DFT results

| Formula | Space group | Case | Functional | Remark | Result | observed |
|---|---|---|---|---|---|---|
| amorphous Al–Si–Ti–O (20.6 at.% Al, 11.4 at.% Si, 4.8 at.% Ti and 63.2 at.% O) | - | - | r2SCAN+rVV10 | a learned potential made the glass | density 2.888 g/cm³; Young's modulus 105.337 GPa; mean coordination of the cations 4.413; mean bond length 1.767 Å; formation energy -3.114 eV/atom | - |
| SbAsTeSe2 | R3m | Sb vacancy | DD-RSH-CAM | - | transition level above valence band (0/-1) 0.00 eV; transition level below conduction band (0/-1) 0.33 eV; transition level above valence band (-1/-2) 0.00 eV; transition level below conduction band (-1/-2) 0.33 eV; transition level above valence band (-2/-3) 0.00 eV; transition level below conduction band (-2/-3) 0.33 eV | - |
| cubic diamond (C) | - | Mg–vacancy defect pair (Mg_C–V_C) | DFT-HSE06 | shallow levels aren't counted | highest stable charge 1 e | - |
| ZrSnBr₆ | #12 | - | r2SCAN+rVV10 | - | energy above hull 30 meV/atom; cohesive energy 3.56 eV/atom; density 4.38 g/cm³; formation energy with spin-orbit coupling -1.265 eV/atom | - |
| SnHgSe₂ | #122 | - | DFT-PBEsol | doubtful: the gap is so narrow that the bands may be inverted | mean electron mass 0.34 electron masses | - |
| amorphous Ta–Al–O (18 at.% Ta, 14.8 at.% Al and 67.2 at.% O) | - | - | r2SCAN+rVV10 | a learned potential made the glass | density 6.19 g/cm³ | - |
| LaMgB₁₂ | #123 | - | DFT-r2SCAN | - | reflectance (450 nm) 35 %; reflectance (550 nm) 28 %; reflectance (633 nm) 21 %; reflectance (650 nm) 19 % | - |
| pyrite-type GeN₂ | - | +0.5% biaxial strain in the (001) plane | DFT-PBEsol | - | lowest optical phonon at the zone centre (negative if imaginary) 214.6 cm⁻¹; mean electronic relative permittivity 7.524; long-wavelength refractive index (mean over directions) 2.743 | - |
| (NO2)Zr2(PO4)F6 | I41md | - | DFT-r2SCAN | - | shear modulus 11 GPa; Young's modulus 30 GPa | - |
| SrPS4 | P-1 | - | r2SCAN+rVV10 | - | mean on site force constant (Sr) 59 N/m; mean on site force constant (P) 385 N/m; mean on site force constant (S) 151 N/m | - |
| Ca₃MgFe₂(CO₃)₆ | #2 | - | r2SCAN+U | - | gap slope with pressure -18.8 meV/GPa; theoretical gap slope with log volume 1.79 eV; log moment slope with log volume 0.02; hydrostatic bulk modulus 95.2 GPa | - |
| YMn2PaO8 | C2 | - | r2SCAN+U | - | mean electron mass 1.70 electron masses | - |
| KAsBrF3 | P-1 | - | r2SCAN shifted to the HSE06 gap | - | refractive index at long wavelengths 1.72; electronic permittivity 2.95; refractive index at 589 nm 1.76; birefringence at long wavelengths 0.182; birefringence at 589 nm 0.212; Abbe number 26 | - |
| Fe₂TaGe | #225 | - | DFT-r2SCAN | - | states at the Fermi level per eV per atom of its element (Fe 3d) 0.36; states at the Fermi level per eV per atom of its element (Ta 5d) 0.13; states at the Fermi level per eV per atom of its element (Ge 4s) 0.009; states at the Fermi level per eV per atom of its element (Ge 4p) 0.10 | - |
| VNi₉In₂ | #123 | - | DFT-r2SCAN | - | site moments (V) -0.11 μB | - |
| Cu₂ZnIn₂Se₂S₃ | #8 | - | DFT-r2SCAN | - | volume 22.2 Å³ per atom | - |
| C₄HBr₂NO₂ | #14 | - | r2SCAN+rVV10 | - | energy of formation -0.29 eV per atom | - |
| Cu(001)/tetragonal zirconia-type ZrO₂(101) interface | - | - | r2SCAN+rVV10 with HSE06 band edges | - | electron barrier 1.61 eV | Cu on ZrO2: Schottky barrier for electrons = 3.25 eV (ALD film on (100) Si, internal photoemission) |
| Ir2Si on Si(001), with segregated Sn | - | - | r2SCAN with HSE06 band edges | this method failed its lab check | electron barrier 0.61 eV; hole barrier 0.51 eV | - |
| TiV₆Ge | #200 | (221) face | DFT-r2SCAN | - | surface energy 2.54 J/m² | - |
| Dy3Sc2S7 | C2/m | - | DFT-r2SCAN | - | mean Bader basin volume (Dy) 15.5 Å³; mean Bader basin volume (Sc) 10.4 Å³; mean Bader basin volume (S) 26.6 Å³ | - |
| Ta₂Co₂Zn | #127 | - | DFT-r2SCAN | The state that began with all its spins parallel has moments of quite other sizes, and lies 27 meV per spin above this order in r2SCAN, which is far less than in the model. So its spins don't follow the model, and none of these values can be relied on | Neel temperature 205 K; mean field temperature 298 K | - |
| R-3m CdCl2(0001) on P63/mmc TlInS2(0001) | - | - | r2SCAN+rVV10 with HSE06 band edges | - | valence offset (film less substrate) -4.57 eV; conduction offset (film less substrate) -0.497 eV | - |
| SnWS₄ | #8 | - | r2SCAN+rVV10 | - | lowest optical phonon at the zone centre (negative if imaginary) 42.68 cm⁻¹ | - |
| rutile SnO₂ | #136 | interstitial Zn atom | DFT-HSE06 | further charges may be stable | transition level below conduction band (+2/+1) 0.10 eV; transition level below conduction band (+1/0) 0.03 eV | - |
| MnTe₂S₆ | #12 | (20-1) face, terminated by 2 S over S, from the bulk band edges | r2SCAN+rVV10 | - | surface electron affinity 5.51 eV | - |
| β-MnO₂ | - | - | r2SCAN+U | - | largest atomic moment 2.52 μB; magnetisation 0.00 T; lead of parallel spins over the best other order -31 meV per magnetic atom | ordered moment = 2.34 μB (rutile, for Mn, neutron scattering) |
| K₂LiNbS₄ | #2 | - | r2SCAN+rVV10 | - | theoretical least direct gap 2.58 eV | - |
| Bi3GaO6 | Cmc21 | - | r2SCAN+rVV10 | - | net moment 0.00 μB per atom | - |
| BaAl(BO3)F2 | P-62c | O vacancy | r2SCAN with HSE06 band edges | further charges may be stable | transition level above valence band (+2/0) 3.91 eV; transition level below conduction band (+2/0) 4.39 eV; transition level above valence band (0/-1) 7.50 eV; transition level below conduction band (0/-1) 0.80 eV | - |
| Y3Bi2Te | Immm | - | r2SCAN+rVV10 | - | interband ε2 (0.5 eV) 1.4; interband ε2 (0.75 eV) 0.43; interband ε2 (1 eV) 0.81; interband ε2 (1.25 eV) 3.2; interband ε2 (1.5 eV) 4.6; interband ε2 (2 eV) 8.2 | - |
| Pd(111)/MnPt(101) junction | - | - | r2SCAN+rVV10 | - | work of separation 4.18 J/m²; shortest distance across 2.68 Å; contact potential 0.33 eV | - |